Calculated properties

CrRuCl₆ (chromium ruthenium chloride) (R3̄, #148), double counting: following, kelvin: 600
functional: PBEsol+DMFT at 600 K, paramagnetic
Eg (DMFT, paramagnetic): 0.0 eV
largest screened local moment along one axis from paramagnetic DMFT: 3.1 μB
maximum root-mean-square z component of the instantaneous local moment in DMFT: 3.22 μB

Mg₃MnS₄ (magnesium manganese sulfide) (Pm3̄m, #221), double counting: following, kelvin: 600
functional: PBEsol+DMFT at 600 K, paramagnetic
Eg (DMFT, paramagnetic): 2.1 eV
largest screened local moment along one axis from paramagnetic DMFT: 4.8 μB
maximum root-mean-square z component of the instantaneous local moment in DMFT: 4.79 μB

Sr₃NiTaO₇ (strontium nickel tantalum oxide) (Cmcm, #63), double counting: following, kelvin: 600
functional: PBEsol+DMFT at 600 K, paramagnetic
Eg (DMFT, paramagnetic): 0.0 eV
largest screened local moment along one axis from paramagnetic DMFT: 1.0 μB
maximum root-mean-square z component of the instantaneous local moment in DMFT: 1.37 μB

magnesium chromite (Fd3̄m, #227), double counting: following, kelvin: 600
functional: PBEsol+DMFT at 600 K, paramagnetic
Eg (DMFT, paramagnetic): 3.0 eV
largest screened local moment along one axis from paramagnetic DMFT: 2.9 μB
maximum root-mean-square z component of the instantaneous local moment in DMFT: 3.05 μB
experiment: MgCr2O4 (Fd-3m): band gap 3.47 eV (nanostructure, UV-vis absorbance)

thallium cobalt trichloride (P6₃/mmc, #194), double counting: following, kelvin: 600
functional: PBEsol+DMFT at 600 K, paramagnetic
Eg (DMFT, paramagnetic): 3.4 eV
largest screened local moment along one axis from paramagnetic DMFT: 2.9 μB
maximum root-mean-square z component of the instantaneous local moment in DMFT: 2.88 μB

CoIBr (P3m1), double counting: following, kelvin: 600
functional: PBEsol+DMFT at 600 K, paramagnetic
Eg (DMFT, paramagnetic): 3.5 eV
largest screened local moment along one axis from paramagnetic DMFT: 2.9 μB
maximum root-mean-square z component of the instantaneous local moment in DMFT: 2.94 μB

Li₂CoMnO₄ (lithium cobalt manganese oxide) (P2/m, #10), double counting: following, kelvin: 600
functional: PBEsol+DMFT at 600 K, paramagnetic
Eg (DMFT, paramagnetic): 2.1 eV
largest screened local moment along one axis from paramagnetic DMFT: 3.0 μB
maximum root-mean-square z component of the instantaneous local moment in DMFT: 3.12 μB

MgMnVTe₃ (magnesium manganese vanadium telluride) (P6̄m2, #187), double counting: following, kelvin: 600
functional: PBEsol+DMFT at 600 K, paramagnetic
Eg (DMFT, paramagnetic): 0.7 eV
largest screened local moment along one axis from paramagnetic DMFT: 4.8 μB
maximum root-mean-square z component of the instantaneous local moment in DMFT: 4.79 μB

Rb₂CrO₃ (rubidium chromium oxide) (C2/c, #15), double counting: following, kelvin: 600
functional: PBEsol+DMFT at 600 K, paramagnetic
Eg (DMFT, paramagnetic): 1.1 eV
largest screened local moment along one axis from paramagnetic DMFT: 2.0 μB
maximum root-mean-square z component of the instantaneous local moment in DMFT: 2.32 μB

CdI2-type cobaltous iodide, double counting: following, kelvin: 600
functional: PBEsol+DMFT at 600 K, paramagnetic
Eg (DMFT, paramagnetic): 3.2 eV
largest screened local moment along one axis from paramagnetic DMFT: 2.9 μB
maximum root-mean-square z component of the instantaneous local moment in DMFT: 2.94 μB

MnB2O4 (Pbcn), double counting: following, kelvin: 600
functional: PBEsol+DMFT at 600 K, paramagnetic
Eg (DMFT, paramagnetic): 5.2 eV
largest screened local moment along one axis from paramagnetic DMFT: 4.9 μB
maximum root-mean-square z component of the instantaneous local moment in DMFT: 4.88 μB

MnCO₃·2H₂O (C2/c, #15), double counting: following, kelvin: 600
functional: PBEsol+DMFT at 600 K, paramagnetic
Eg (DMFT, paramagnetic): 4.8 eV
largest screened local moment along one axis from paramagnetic DMFT: 4.9 μB
maximum root-mean-square z component of the instantaneous local moment in DMFT: 4.88 μB

CaMnO₂ (calcium manganese oxide) (P4₂/mmc, #131), double counting: following, kelvin: 600
functional: PBEsol+DMFT at 600 K, paramagnetic
Eg (DMFT, paramagnetic): 4.2 eV
largest screened local moment along one axis from paramagnetic DMFT: 4.9 μB
maximum root-mean-square z component of the instantaneous local moment in DMFT: 4.87 μB

B2 Co1 Hf1 O6 (R3̄, #148), double counting: following, kelvin: 600
functional: PBEsol+DMFT at 600 K, paramagnetic
Eg (DMFT, paramagnetic): 4.7 eV
largest screened local moment along one axis from paramagnetic DMFT: 2.9 μB
maximum root-mean-square z component of the instantaneous local moment in DMFT: 2.91 μB

KNiO2 (P21/c), double counting: following, kelvin: 600
functional: PBEsol+DMFT at 600 K, paramagnetic
Eg (DMFT, paramagnetic): 0.0 eV
largest screened local moment along one axis from paramagnetic DMFT: 1.0 μB
maximum root-mean-square z component of the instantaneous local moment in DMFT: 1.39 μB

Cr2SeS2 (P-1), double counting: following, kelvin: 600
functional: PBEsol+DMFT at 600 K, paramagnetic
Eg (DMFT, paramagnetic): 0.6 eV
largest screened local moment along one axis from paramagnetic DMFT: 3.1 μB
maximum root-mean-square z component of the instantaneous local moment in DMFT: 3.33 μB